Compound & Symmetry & System & Theory & Result & experiment \\
\hline
InNaSe$_2$ & R-3m, No. 166 & - & PET-OMAD-S (machine-learned potential) & lowest optical phonon at the zone centre (negative if imaginary) 92.90 cm⁻¹; mean linear thermal expansion coefficient at 300 K 19.16 10⁻⁶/K; thermal expansion coefficient across the c axis at 300 K 18.75 10⁻⁶/K; thermal expansion coefficient along the c axis at 300 K 19.99 10⁻⁶/K; mean Grüneisen parameter at 300 K 1.345; heat capacity at constant pressure at 300 K 98.92 J/(mol K) & - \\
defect chalcopyrite HgAl2Se4 & I-4 & - & DFT (PBEsol) & lowest optical phonon at the zone centre (negative if imaginary) 50.05 cm⁻¹; mean linear thermal expansion coefficient at 300 K 8.820 10⁻⁶/K; mean Grüneisen parameter at 300 K 0.640; heat capacity at constant pressure at 300 K 161.84 J/(mol K); entropy at 298.15 K 255.15 J/(mol K) & - \\
RhRu & P-3m1, No. 164 & - & DFT (PBEsol) & lowest optical phonon at the zone centre (negative if imaginary) 116.5 cm⁻¹; mean linear thermal expansion coefficient at 300 K 6.481 10⁻⁶/K; thermal expansion coefficient across the c axis at 300 K 5.967 10⁻⁶/K; thermal expansion coefficient along the c axis at 300 K 7.507 10⁻⁶/K; mean Grüneisen parameter at 300 K 2.102; heat capacity at constant pressure at 300 K 48.26 J/(mol K) & - \\
Ge$_2$Sn & I4$_1$/amd, No. 141 & - & PET-OMAD-S (machine-learned potential) & lowest optical phonon at the zone centre (negative if imaginary) 51.00 cm⁻¹; mean linear thermal expansion coefficient at 300 K 4.171 10⁻⁶/K; mean Grüneisen parameter at 300 K 0.451; heat capacity at constant pressure at 300 K 70.98 J/(mol K); entropy at 298.15 K 114.72 J/(mol K) & - \\
half-Heusler IrSbTi & F-43m, No. 216 & - & DFT (PBEsol) & lowest optical phonon at the zone centre (negative if imaginary) 194.6 cm⁻¹; mean linear thermal expansion coefficient at 300 K 6.461 10⁻⁶/K; mean Grüneisen parameter at 300 K 1.653; heat capacity at constant pressure at 300 K 70.41 J/(mol K); entropy at 298.15 K 93.99 J/(mol K) & - \\
CaGe$_2$Ru$_2$ & I4/mmm, No. 139 & - & PET-OMAD-S (machine-learned potential) & lowest optical phonon at the zone centre (negative if imaginary) 123.9 cm⁻¹; mean linear thermal expansion coefficient at 300 K 10.75 10⁻⁶/K; mean Grüneisen parameter at 300 K 1.608; heat capacity at constant pressure at 300 K 117.95 J/(mol K); entropy at 298.15 K 156.20 J/(mol K) & - \\
In2GaAlN4 & P-42m & - & PET-OMAD-S (machine-learned potential) & lowest optical phonon at the zone centre (negative if imaginary) 129.3 cm⁻¹; mean linear thermal expansion coefficient at 300 K 3.334 10⁻⁶/K; mean Grüneisen parameter at 300 K 0.681; heat capacity at constant pressure at 300 K 146.56 J/(mol K); entropy at 298.15 K 148.00 J/(mol K) & - \\
wurtzite InN & P63mc & - & PET-OMAD-S (machine-learned potential) & lowest optical phonon at the zone centre (negative if imaginary) 78.02 cm⁻¹; mean linear thermal expansion coefficient at 300 K 5.154 10⁻⁶/K; thermal expansion coefficient across the c axis at 300 K 4.044 10⁻⁶/K; thermal expansion coefficient along the c axis at 300 K 7.374 10⁻⁶/K; mean Grüneisen parameter at 300 K 0.948; heat capacity at constant pressure at 300 K 39.58 J/(mol K) & linear thermal expansion coefficient = 3.8 10⁻⁶/K (wurtzite, 298 K), linear thermal expansion coefficient = 3.83 10⁻⁶/K (in the basal plane, 300 K), linear thermal expansion coefficient = 2.85 10⁻⁶/K (wurtzite, along c, 260 K), heat capacity = 41.2 J/(mol K) (298 K) \\
RhCuAl2 & P4/mmm & - & PET-OMAD-S (machine-learned potential) & lowest optical phonon at the zone centre (negative if imaginary) 133.3 cm⁻¹; mean linear thermal expansion coefficient at 300 K 14.53 10⁻⁶/K; mean Grüneisen parameter at 300 K 2.306; heat capacity at constant pressure at 300 K 93.32 J/(mol K); entropy at 298.15 K 114.16 J/(mol K) & - \\
InS$_2$Tl-II & R-3m, No. 166 & - & PET-OMAD-S (machine-learned potential) & lowest optical phonon at the zone centre (negative if imaginary) 46.74 cm⁻¹; mean linear thermal expansion coefficient at 300 K 19.34 10⁻⁶/K; thermal expansion coefficient across the c axis at 300 K 10.48 10⁻⁶/K; thermal expansion coefficient along the c axis at 300 K 37.06 10⁻⁶/K; mean Grüneisen parameter at 300 K 1.813; heat capacity at constant pressure at 300 K 98.00 J/(mol K) & - \\
Co$_2$RuTa & P4/mmm, No. 123 & - & PET-OMAD-S (machine-learned potential) & lowest optical phonon at the zone centre (negative if imaginary) 146.2 cm⁻¹; mean linear thermal expansion coefficient at 300 K 5.297 10⁻⁶/K; mean Grüneisen parameter at 300 K 1.301; heat capacity at constant pressure at 300 K 93.56 J/(mol K); entropy at 298.15 K 118.40 J/(mol K) & - \\
rhombohedral Ni$_3$S$_2$ & - & - & DFT (PBEsol) & lowest optical phonon at the zone centre (negative if imaginary) 193.8 cm⁻¹; mean linear thermal expansion coefficient at 300 K 10.19 10⁻⁶/K; mean Grüneisen parameter at 300 K 1.560; heat capacity at constant pressure at 300 K 113.05 J/(mol K); entropy at 298.15 K 122.10 J/(mol K) & heat capacity = 118.24 J/(mol K) (heazlewoodite, 298 K), standard entropy = 133.9 J/(mol K) (298 K) \\
zircon-type LuO$_4$P & I4$_1$/amd, No. 141 & - & DFT (PBEsol) & lowest optical phonon at the zone centre (negative if imaginary) 112.5 cm⁻¹; mean linear thermal expansion coefficient at 300 K 4.560 10⁻⁶/K; thermal expansion coefficient across the c axis at 300 K 4.192 10⁻⁶/K; thermal expansion coefficient along the c axis at 300 K 5.295 10⁻⁶/K; mean Grüneisen parameter at 300 K 0.864; heat capacity at constant pressure at 300 K 100.98 J/(mol K) & linear thermal expansion coefficient = 6.2 10⁻⁶/K (zircon, 293 to 1273 K, dilatometer), linear thermal expansion coefficient = 6 10⁻⁶/K (in the basal plane, 298 to 1273 K, high-temperature powder XRD), linear thermal expansion coefficient = 7.25 10⁻⁶/K (zircon, along c, 298 to 1273 K, high-temperature XRD), heat capacity = 99.72 J/(mol K) (298.15 K, fit to adiabatic and drop calorimetry) \\
AsCNb$_2$ MAX phase & - & - & PET-OMAD-S (machine-learned potential) & lowest optical phonon at the zone centre (negative if imaginary) 107.8 cm⁻¹; mean linear thermal expansion coefficient at 300 K 5.112 10⁻⁶/K; mean Grüneisen parameter at 300 K 1.274; heat capacity at constant pressure at 300 K 83.56 J/(mol K); entropy at 298.15 K 91.28 J/(mol K) & linear thermal expansion coefficient = 7.3 10⁻⁶/K (polycrystal, 298 to 1473 K, dilatometry) \\
CdZnSSe & P3m1 & - & DFT (PBEsol) & lowest optical phonon at the zone centre (negative if imaginary) 44.49 cm⁻¹; mean linear thermal expansion coefficient at 300 K 5.227 10⁻⁶/K; thermal expansion coefficient across the c axis at 300 K 7.018 10⁻⁶/K; thermal expansion coefficient along the c axis at 300 K 1.644 10⁻⁶/K; mean Grüneisen parameter at 300 K 0.562; heat capacity at constant pressure at 300 K 94.16 J/(mol K) & - \\
gamma-CMo & - & pressurized to 5 GPa & PET-OMAD-S (machine-learned potential) & lowest optical phonon at the zone centre (negative if imaginary) 599.9 cm⁻¹; mean linear thermal expansion coefficient at 300 K 4.435 10⁻⁶/K; thermal expansion coefficient across the c axis at 300 K 4.334 10⁻⁶/K; thermal expansion coefficient along the c axis at 300 K 4.638 10⁻⁶/K; mean Grüneisen parameter at 300 K 1.565; heat capacity at constant pressure at 300 K 35.18 J/(mol K) & CMo (phase not stated) at ambient pressure: linear thermal expansion coefficient = 5.95 10⁻⁶/K (273 to 1073 K), linear thermal expansion coefficient = 5.67 10⁻⁶/K (298 to 1273 K), heat capacity = 30.7 J/(mol K) (298 K) \\
Au$_2$Bi & Fd-3m, No. 227 & pressurized to 6 GPa & DFT (PBEsol) & lowest optical phonon at the zone centre (negative if imaginary) 16.10 cm⁻¹; mean linear thermal expansion coefficient at 300 K 11.99 10⁻⁶/K; mean Grüneisen parameter at 300 K 2.701; heat capacity at constant pressure at 300 K 76.29 J/(mol K); entropy at 298.15 K 157.44 J/(mol K) & - \\
CaP$_2$Ru$_2$ & I4/mmm, No. 139 & - & DFT (PBEsol) & lowest optical phonon at the zone centre (negative if imaginary) 165.0 cm⁻¹; mean linear thermal expansion coefficient at 300 K 10.97 10⁻⁶/K; mean Grüneisen parameter at 300 K 1.601; heat capacity at constant pressure at 300 K 112.40 J/(mol K); entropy at 298.15 K 124.85 J/(mol K) & - \\
auricupride (AuCu$_3$) & - & pressurized to 8 GPa & PET-OMAD-S (machine-learned potential) & lowest optical phonon at the zone centre (negative if imaginary) 132.9 cm⁻¹; mean linear thermal expansion coefficient at 300 K 12.35 10⁻⁶/K; mean Grüneisen parameter at 300 K 2.323; heat capacity at constant pressure at 300 K 96.84 J/(mol K); entropy at 298.15 K 135.16 J/(mol K) & Cu0.75Au0.25 (Pm-3m) at ambient pressure: heat capacity = 24.5 J/(mol K) (298.15 K, isothermal calorimetry), standard entropy = 37.15 J/(mol K) (S(298.15 K) - S(0) from isothermal calorimetry); AuCu3 (AuCu3 I, ordered, Pm-3m) at ambient pressure: linear thermal expansion coefficient = 15.9 10⁻⁶/K (293 K) \\
fluorite-type AuGa$_2$ & - & - & PET-OMAD-S (machine-learned potential) & lowest optical phonon at the zone centre (negative if imaginary) 140.5 cm⁻¹; mean linear thermal expansion coefficient at 300 K 15.29 10⁻⁶/K; mean Grüneisen parameter at 300 K 1.805; heat capacity at constant pressure at 300 K 74.40 J/(mol K); entropy at 298.15 K 128.61 J/(mol K) & - \\
CaGa & Cmcm, No. 63 & - & PET-OMAD-S (machine-learned potential) & lowest optical phonon at the zone centre (negative if imaginary) 106.1 cm⁻¹; mean linear thermal expansion coefficient at 300 K 24.52 10⁻⁶/K; mean Grüneisen parameter at 300 K 1.615; heat capacity at constant pressure at 300 K 49.82 J/(mol K); entropy at 298.15 K 77.24 J/(mol K) & - \\
AlIn$_2$N$_3$ & P-3m1, No. 164 & - & PET-OMAD-S (machine-learned potential) & lowest optical phonon at the zone centre (negative if imaginary) 114.0 cm⁻¹; mean linear thermal expansion coefficient at 300 K 12.35 10⁻⁶/K; thermal expansion coefficient across the c axis at 300 K 13.96 10⁻⁶/K; thermal expansion coefficient along the c axis at 300 K 9.117 10⁻⁶/K; mean Grüneisen parameter at 300 K 2.316; heat capacity at constant pressure at 300 K 124.20 J/(mol K) & - \\
MgAgAs-type AuScSn & - & - & DFT (PBEsol) & lowest optical phonon at the zone centre (negative if imaginary) 153.0 cm⁻¹; mean linear thermal expansion coefficient at 300 K 9.864 10⁻⁶/K; mean Grüneisen parameter at 300 K 1.686; heat capacity at constant pressure at 300 K 72.39 J/(mol K); entropy at 298.15 K 109.59 J/(mol K) & - \\
PbFCl-type FISr & - & - & DFT (PBEsol) & lowest optical phonon at the zone centre (negative if imaginary) 57.49 cm⁻¹; mean linear thermal expansion coefficient at 300 K 22.20 10⁻⁶/K; mean Grüneisen parameter at 300 K 0.580; heat capacity at constant pressure at 300 K 71.94 J/(mol K); entropy at 298.15 K 116.97 J/(mol K) & - \\
D022 TiAl3 & I4/mmm & at 6 GPa & PET-OMAD-S (machine-learned potential) & lowest optical phonon at the zone centre (negative if imaginary) 219.6 cm⁻¹; mean linear thermal expansion coefficient at 300 K 8.798 10⁻⁶/K; thermal expansion coefficient across the c axis at 300 K 8.030 10⁻⁶/K; thermal expansion coefficient along the c axis at 300 K 10.33 10⁻⁶/K; mean Grüneisen parameter at 300 K 1.342; heat capacity at constant pressure at 300 K 87.20 J/(mol K) & TiAl3 (I4/mmm) at ambient pressure: linear thermal expansion coefficient = 14 10⁻⁶/K, linear thermal expansion coefficient = 13.5 10⁻⁶/K; TiAl3 (I4/mmm) at ambient pressure: linear thermal expansion coefficient = 10.65 10⁻⁶/K (293 to 1143 K), heat capacity = 90.48 J/(mol K) (powder, 298.15 K, adiabatic calorimetry) \\
cubic RuSe$_2$ & - & pressurized to 6 GPa & PET-OMAD-S (machine-learned potential) & lowest optical phonon at the zone centre (negative if imaginary) 136.1 cm⁻¹; mean linear thermal expansion coefficient at 300 K 6.508 10⁻⁶/K; mean Grüneisen parameter at 300 K 1.513; heat capacity at constant pressure at 300 K 68.52 J/(mol K); entropy at 298.15 K 77.79 J/(mol K) & RuSe2 (Pa-3) at ambient pressure: linear thermal expansion coefficient = 8.87 10⁻⁶/K (powder, 298 K, X-ray diffraction), standard entropy = 80.61 J/(mol K) (powder, 298.15 K, adiabatic calorimetry); RuSe2 (pyrite type, Pa-3) at ambient pressure: heat capacity = 72.2 J/(mol K) (298 K) \\
In$_2$LiRh & Fm-3m, No. 225 & - & DFT (PBEsol) & lowest optical phonon at the zone centre (negative if imaginary) 141.5 cm⁻¹; mean linear thermal expansion coefficient at 300 K 15.11 10⁻⁶/K; mean Grüneisen parameter at 300 K 2.027; heat capacity at constant pressure at 300 K 96.28 J/(mol K); entropy at 298.15 K 140.84 J/(mol K) & - \\
elpasolite Cs$_2$F$_6$NaY & - & - & DFT (PBEsol) & lowest optical phonon at the zone centre (negative if imaginary) 65.22 cm⁻¹; mean linear thermal expansion coefficient at 300 K 31.02 10⁻⁶/K; mean Grüneisen parameter at 300 K 1.633; heat capacity at constant pressure at 300 K 239.5 J/(mol K); entropy at 298.15 K 352.1 J/(mol K) & - \\
Cd$_2$SeTe & R3m, No. 160 & - & DFT (PBEsol) & lowest optical phonon at the zone centre (negative if imaginary) 30.56 cm⁻¹; mean linear thermal expansion coefficient at 300 K 5.424 10⁻⁶/K; mean Grüneisen parameter at 300 K 0.580; heat capacity at constant pressure at 300 K 97.16 J/(mol K); entropy at 298.15 K 180.60 J/(mol K) & - \\
CoSSb & P2$_1$3, No. 198 & - & PET-OMAD-S (machine-learned potential) & lowest optical phonon at the zone centre (negative if imaginary) 109.9 cm⁻¹; mean linear thermal expansion coefficient at 300 K 8.961 10⁻⁶/K; mean Grüneisen parameter at 300 K 1.467; heat capacity at constant pressure at 300 K 67.89 J/(mol K); entropy at 298.15 K 77.70 J/(mol K) & - \\
F$_2$Pb & Fm-3m, No. 225 & pressurized to 20 GPa & DFT (PBEsol) & lowest optical phonon at the zone centre (negative if imaginary) 205.0 cm⁻¹; mean linear thermal expansion coefficient at 300 K 4.273 10⁻⁶/K; mean Grüneisen parameter at 300 K 0.803; heat capacity at constant pressure at 300 K 67.89 J/(mol K); entropy at 298.15 K 92.04 J/(mol K) & F2Pb (Fm-3m) at ambient pressure: linear thermal expansion coefficient = 28.5 10⁻⁶/K (300 K); F2Pb (beta, Fm-3m) at ambient pressure: standard entropy = 114.43 J/(mol K); F2Pb (fluorite, Fm-3m) at ambient pressure: Grüneisen parameter = 0.8 (low-temperature limit); F2Pb (β, Fm-3m) at ambient pressure: heat capacity = 17.75 cal/(mol K) (298 K) \\
CSi & P3m1, No. 156 & - & DFT (PBEsol) & lowest optical phonon at the zone centre (negative if imaginary) 174.5 cm⁻¹; mean linear thermal expansion coefficient at 300 K 2.144 10⁻⁶/K; thermal expansion coefficient across the c axis at 300 K 2.114 10⁻⁶/K; thermal expansion coefficient along the c axis at 300 K 2.203 10⁻⁶/K; mean Grüneisen parameter at 300 K 0.607; heat capacity at constant pressure at 300 K 28.24 J/(mol K) & CSi (4H, P63mc): linear thermal expansion coefficient = 4.2 10⁻⁶/K (in the basal plane); CSi (6H, P63mc): heat capacity = 27 J/(mol K) (300 K); CSi (phase not stated): Grüneisen parameter = 0.76 (high-temperature value, thermal expansion); CSi (α (6H), P63mc): linear thermal expansion coefficient = 4.2 10⁻⁶/K; CSi (α, P63mc): linear thermal expansion coefficient = 4.7 10⁻⁶/K (along c) \\